First-principles data

## ScCoAl2 (space group Fm-3m)
r2SCAN results
magnetic moment per atom: 0.0 μB per atom

## KY2Ti2O5S2 (space group P4/mmm)
r2SCAN results
calculated band gap: 0.0 eV

## Mg2ZnO3 (space group Immm), neutral zinc vacancy, +1.5% biaxial strain in the (001) plane (cubic {110}), 30-atom supercell
RPBE results
calculated largest spacing between adjacent energy levels near the Fermi level: 3.315 eV
calculated gap between the highest occupied and lowest unoccupied levels: 0.000 eV

## CrMoCl6 (space group Fdd2)
PBE results
largest atomic magnetic moment: 2.78 μ_B
saturation magnetisation μ_0M_s: 0.34 T
energy by which FM order is favored over the best competing order: 7 meV per magnetic atom

## Ba2CrRuO6 (space group R-3m)
r2SCAN results
magnetic moment per atom: 0.0 μB per atom

## Zn2GeSe4 (space group I-4)
HSE06 results
calculated band gap: 2.0 eV

## L12 TiPd3
r2SCAN results
cell volume per atom: 15 Å3/atom
experiment: volume = 13.94 Å³/atom (diffraction)

## LaPb3 (space group Pm-3m), under an applied pressure of 2 GPa
PBEsol results
Poisson's ratio (Voigt–Reuss–Hill average): 0.311
polycrystalline longitudinal elastic wave velocity v_l: 3.005 km s⁻¹
shear sound speed (polycrystalline): 1.572 km s⁻¹
Debye temperature derived from elastic moduli: 172.2 K

## Fe2ScF9 (space group P-3m1)
r2SCAN+U results
calculated minimum direct energy gap: 4.38 eV

## Mg2PI (space group R-3m)
LDA results
second-order elastic constant C13: 22.69 GPa
second-order elastic constant C33: 85.62 GPa
second-order elastic constant C44: 17.79 GPa
Poisson's ratio (Voigt–Reuss–Hill average): 0.264
polycrystalline longitudinal elastic wave velocity v_l: 4.842 km s⁻¹
shear sound speed (polycrystalline): 2.741 km s⁻¹

## TlFe(SeO4)2 (space group P-3m1)
r2SCAN results
calculated minimum direct energy gap: 1.91 eV

## Rb3AgCl4 (space group Pm-3m)
PBEsol results
remark: doubtful: the cell and its end members may not have kept one structure
mixing enthalpy with respect to Fm-3m RbCl and Fm-3m AgCl: 112.5 meV atom⁻¹

## tetragonal SnP
r2SCAN results
ħω_p (r²SCAN): 7.39 eV
ρ(300 K) for 8 nm × 8 nm wire from r2SCAN: 17.1 uOhm cm
electrical resistivity due to phonon scattering at 77 K, calculated with Ziman's formula and the r2SCAN functional: 1.10 uOhm cm
temperature coefficient of the phonon-limited resistivity at 300 K in r2SCAN: 0.38 % per K
Drude relaxation time at 300 K (r2SCAN): 10.4 fs
resistivity anisotropy ρ_max/ρ_min: 8.00

## RbNb3S6 (space group P-3m1), wavelength: 555, thickness: 200
r2SCAN, for the best-conducting or the mean polarisation results
remark: above a zero of ε1 at 1.32 eV that is too damped to count
lowest plasmon energy for the most conductive or the average polarisation: 8.14 eV

## NaEu2InSe4 (space group Cmmm)
r2SCAN+rVV10 results
cell volume per atom: 27 Å3/atom

## GeBiSbTe4, 2D form, uniaxial ΔL/L_0 = +1% along the in-plane direction orthogonal to a shortest lattice vector
PBE results
energy difference ΔE with respect to the unstrained lattice: 0.490 meV atom⁻¹
σ_2D (uniaxial, tensile positive): 0.774 N/m